Formula & Symmetry & Theory & Bandgap (r2SCAN, SOC not included) [eV] & experiment \\
\hline
CdTeF₆ & No. 148 & r²SCAN & 3.64 & - \\
TiK₄O₄ & No. 2 & r²SCAN & 3.77 & - \\
AlH₂P₃O₁₀·2H₂O & No. 13 & r²SCAN & 6.56 & - \\
PaHgCuTe₃ & No. 11 & r²SCAN & 0.40 & - \\
BeKAs & No. 187 & r²SCAN & 1.30 & - \\
TaAgCa₂O₆ & No. 11 & r²SCAN & 0.83 & - \\
Bi₃AsO₇ & No. 2 & r²SCAN & 2.71 & - \\
BiRa₂KO₅ & No. 71 & r²SCAN & 1.80 & - \\
TlBiSe₂O₈ & No. 148 & r²SCAN & 3.76 & - \\
Al₂BaSe₄ & No. 97 & r²SCAN & 3.70 & - \\
Bi₇O₅F₁₁ & No. 5 & r²SCAN & 4.53 & band gap = 4.05 eV (UV-vis diffuse reflectance) \\
In₂Ag₂GeSe₆ & No. 9 & r²SCAN & 0.81 & optical gap = 1.55 eV (single crystal, 300 K) \\
CdBF₄I & No. 12 & r²SCAN & 3.41 & - \\
AlAgO₂ & No. 122 & r²SCAN & 1.17 & AlAgO2 (β, cristobalite type): band gap = 2.83 eV \\
boyleite (ZnSO₄·4H₂O) & - & r²SCAN & 5.56 & - \\
RhK₂O₂F & No. 164 & r²SCAN & 1.73 & - \\